compound; space group; system; theory; remark; result; experimental value
Y6AgZn3; P21/m; -; r2SCAN; -; "shortest Y–Zn distance 2.81 angstrom; shortest Y–Ag distance 2.92 angstrom"; -
Ca2Hf7O16; P-31m; (2-1-12) surface; r2SCAN; -; E_surf 1.0 J/m²; -
V2FePd; P4/mmm; -; r2SCAN; -; "3d orbital population per V atom (occupied states) 3.9; barycentre of the filled part of the V 3d band referenced to the Fermi energy -1.95 eV; 3d orbital population per Fe atom (occupied states) 6.8; barycentre of the filled part of the Fe 3d band referenced to the Fermi energy -2.35 eV; 4d orbital population per Pd atom (occupied states) 9.2; barycentre of the filled part of the Pd 4d band referenced to the Fermi energy -3.89 eV"; -
Pb2AuI7; P-1; (100) slab, 12.9 Å film; PBEsol+D3(BJ); -; valence band maximum below the vacuum level 5.7 eV; -
C14H18N2Ni2O14; P-1; -; r²SCAN+U+rVV10; -; "main component V_zz of the EFG tensor at N -7.85 ×10²¹ V/m²; EFG asymmetry parameter η at the N site 0.42; N quadrupolar coupling magnitude 3.88 MHz; highest nuclear quadrupole resonance frequency of nitrogen 3.32 MHz; main component V_zz of the EFG tensor at Ni -3.79 ×10²¹ V/m²; EFG asymmetry parameter η at the Ni site 0.09"; -
Na(H3PO4)(HSO4); P21; -; r²SCAN+rVV10 and r²SCAN; -; "main Raman peak position 905 cm^-1; area percentage of the strongest Raman peak 15; scattering efficiency of the most intense Raman band 35 ×10⁻⁹ per cm per sr; Raman efficiency summed over all modes 240 ×10⁻⁹ per cm per sr; mean ε_∞ 2.28"; -
IrPO4; I41md; -; r2SCAN; -; calculated energy band gap 1.2 eV; -
LaAgCu2F8; I-4; -; r2SCAN; has imaginary modes; "frequency of the most unstable phonon mode -24 cm^-1; max. phonon frequency 543 cm^-1; highest LO phonon frequency at Γ 542 cm^-1"; -
PtNi4; I4/m; -; MS-B86bl; -; V/N 12 Å³ per atom; -
MnScInTe3; Cmcm; -; r²SCAN+rVV10; -; "main component V_zz of the EFG tensor at Mn -1.89 ×10²¹ V/m²; EFG asymmetry parameter η at the Mn site 0.44; Mn quadrupolar coupling magnitude 15.0 MHz; highest nuclear quadrupole resonance frequency of manganese 4.36 MHz; main component V_zz of the EFG tensor at Sc 1.44 ×10²¹ V/m²; EFG asymmetry parameter η at the Sc site 0.27"; -
SiSeS; Cmmm; at 600 K; r²SCAN+rVV10; -; "median mean free path of heat carriers 11 nm; median heat-carrier speed 3.1 km/s; median heat-carrier lifetime 3.1 ps"; -
K4Cr4Te7Se; R3m; -; HSE06; -; mass density 4.87 g/cc; -
VO2(B); -; -; r²SCAN+U; -; "logarithmic derivative of the magnetic moment with respect to volume 0.38; bulk modulus (K) 174 GPa"; VO2 (C2/m): bulk modulus = 129.1 GPa (nanostructure, X-ray diffraction in a diamond anvil cell)
beta-As2Te3; R-3m; -; strained cells' stresses (r²SCAN+D4); -; longitudinal modulus M passed to AMSET 59 GPa; -
glassy germanium-selenium (25 at.% Ge and 75 at.% Se); -; -; r²SCAN with HSE06's shift; "a learned potential made the glass; this method failed a lab check: Tauc gap, between like materials"; calculated optical band gap (Tauc) 1.698 eV; -
Cs2CuI3; C2/c; -; r²SCAN+rVV10; -; "Cu quadrupolar coupling magnitude 47.9 MHz; highest nuclear quadrupole resonance frequency of copper 23.9 MHz"; -
ZrNb2Mo; Immm; -; r2SCAN; -; "shortest Nb–Mo distance 2.74 angstrom; shortest Zr–Mo distance 2.89 angstrom"; -
Ca2CoSi2; C2/m; -; r2SCAN; -; V/N 20 Å³ per atom; -
Sc2PtSe; Cmcm; -; r2SCAN; -; "elastic constant C11 151 GPa; elastic constant C12 50.6 GPa; elastic constant C13 102 GPa; elastic constant C22 153 GPa; elastic constant C23 80.4 GPa; elastic constant C33 145 GPa"; -
Y2Cu2SnSi; P-6m2; -; r2SCAN; -; "avg. Bader vol. (Y) 16.0 Å^3; avg. Bader vol. (Cu) 17.9 Å^3; avg. Bader vol. (Sn) 28.7 Å^3; avg. Bader vol. (Si) 25.5 Å^3"; -
BaYMg17; R3m; -; r2SCAN; -; "mass density 2.22 g/cc; formation energy with respect to competing phases 15 meV/atom; cohesive energy per atom 1.90 eV/atom; density of states at the Fermi level 0.48 per eV per atom"; -
GdPd; Cmcm; -; r2SCAN; -; mass density 9.58 g/cc; -
TlLaCu2F8; I422; -; HSE06; -; "calculated smallest direct gap 4.02 eV; bandgap calculated with spin–orbit coupling (SOC) 3.98 eV"; -
γ-AgI; -; -; r²SCAN+rVV10; -; CBM effective mass 0.21 m_0; AgI (phase not stated): electron mass = 0.53 m_e (weighted average over directions)
Ba4SnSb4; P42/nmc; -; r²SCAN+rVV10; -; "convex hull distance ΔE_hull 16 meV/atom; cohesive energy per atom 3.70 eV/atom; mass density 5.19 g/cc; E_form (SOC) -1.087 eV/atom"; -
CaLaCrTiO6; Pc; -; r²SCAN+U; -; "∂E_g/∂p -11.0 meV/GPa; calculated hydrostatic deformation potential of the gap (dE_g/dlnV) 2.09 eV; calculated volume deformation potential of the minimum direct band gap 0.46 eV; logarithmic derivative of the magnetic moment with respect to volume 0.21; bulk modulus (K) 190 GPa"; -
Mg2MnSnO6; R3; -; r2SCAN; -; formation energy per atom -2.4 eV/atom; -
beta-TaON; P21/c; neutral Ta vacancy, Ta-rich; r2SCAN; -; "formation energy before relaxation 15.92 eV; net moment change 1 Bohr magnetons"; -
Y4SiAs2Se; I-4m2; Bi substitutional on Se, 1 in 8; r2SCAN; -; electronic DOS in a window of about ±0.4 eV centered on the Fermi energy 0.214 states/eV per atom; -
BaNiZn11; C2/m; -; r2SCAN; -; worst-axis ρ_0λ 16.0 ×10⁻¹⁶ Ω m²; -
Na2CdSnS4; I-4; -; r²SCAN+rVV10 shifted to the HSE06 gap; -; "n(0) 2.10; optical permittivity ε_opt 4.42; refractive index at a wavelength of 589 nm 2.21; birefringence Δn at long wavelengths 0.065; Δn(589 nm) 0.059; Abbe number 13"; -
Ag2HgSiSeTe3; P1; -; M06-2X; -; calculated energy band gap 3.1 eV; -